Calculated properties

Calculations on Ga$_{2}$Te$_{2}$Se (space group Cc) with r2SCAN+rVV10 yield a mean on site force constant (Ga) of 133 N/m, a mean on site force constant (Te) of 111 N/m and a mean on site force constant (Se) of 118 N/m.
With r2SCAN with spin–orbit coupling, we obtain for SnHgCu2SeS3 (space group No. 8) (remark: The undoped crystal's own electrons and holes change the coefficient by 10 μV/K or more up to 10¹⁹ per cm³ at 300 K, up to 10²⁰ at 600 K and up to 10²⁰ at 900 K, and the second set's often at heavier doping and lower temperature too. Those values, of which some even have their sign reversed, hang on the gap, and on giving electrons and holes the same relaxation time. r2SCAN usually makes a gap too narrow. HSE06 gives these bands a gap of 0.62 eV) a undoped carriers of each sign (300 K) of 1.7e+18 per cm³, a undoped carriers of each sign (600 K) of 8.7e+18 per cm³ and a undoped carriers of each sign (900 K) of 2.3e+19 per cm³.
Calculations on the 2D heterostructure PtSeS/ZrSeS with r2SCAN+rVV10 yield a binding energy of 14.1 meV/Å², a spacing of 3.27 Å and an interface dipole of 0.0143 eV.
With r2SCAN+rVV10, we obtain for MgZnSnSe4 (space group I-4) (at 300 K) a cubic forces at classical thermal displacements percent of harmonic of 19, a four phonon percent of heat carrying phonons scattering of 8 and a tunnelling percent of conductivity of 1.
With HSE06 with spin–orbit coupling, we obtain for holes in BaCuAs (space group P63/mmc) a Seebeck coefficient at 600 K (doping 1e+18 per cm³) of 40 μV/K, a Seebeck coefficient at 600 K (doping 1e+19 per cm³) of 130 μV/K and a Seebeck coefficient at 600 K (doping 1e+20 per cm³) of 118 μV/K.
Calculations on Pnma MoO$_{3}$(100) on a P-3m1 SrMg$_{2}$As$_{2}$(0001) substrate with r2SCAN+rVV10 yield a work of separation of 1.07 J/m², a shortest distance across of 1.97 Å and an interface dipole of 2.69 eV.
With r2SCAN+U, we obtain for V$_{4}$O$_{3}$F$_{5}$ (space group Cm) an energy above hull of 39 meV/atom and a density of 4.25 g/cm³.
With r2SCAN, we obtain for CePtIn (space group P-62m) a mean on site force constant (Ce) of 92 N/m, a mean on site force constant (Pt) of 77 N/m and a mean on site force constant (In) of 99 N/m.
Calculations on CaLaPd$_{5}$As$_{2}$ (space group P4/mmm) with r2SCAN yield a field gradient Vzz (Ca) of 0.82 ×10²¹ V/m², a field gradient's asymmetry (Ca) of 0.00, a quadrupole coupling size (Ca) of 0.807 MHz, a highest NQR line (Ca) of 0.173 MHz, a field gradient Vzz (La) of -4.95 ×10²¹ V/m² and a field gradient's asymmetry (La) of 0.00.
Calculations on CaYCo4Ge4 (space group P4/mmm) with r2SCAN yield a permittivity at 633 nm (ε1) of 1.2 and a permittivity at 633 nm (ε2) of 13.
Calculations on VAu$_{4}$ (space group C2/m) (-2.4% biaxial strain in the (001) plane, other dimensions held) with PBEsol yield a density of states within about 0.4 eV of the Fermi level of 0.748 states/eV per atom, a largest spin moment on one atom of 1.886 μB, an energy relative to the unstrained cell of 23.88 meV/atom and a mean in-plane stress, positive in tension of -10.49 GPa. In the lab, unstrained VAu4 (I4/m) shows an ordered moment of 1 μB (for V, pulsed-field magnetization).
With r2SCAN+rVV10, we obtain for C$_{16}$H$_{24}$O$_{6}$ (space group P-1) a distance to the next valence band of 0.29 eV.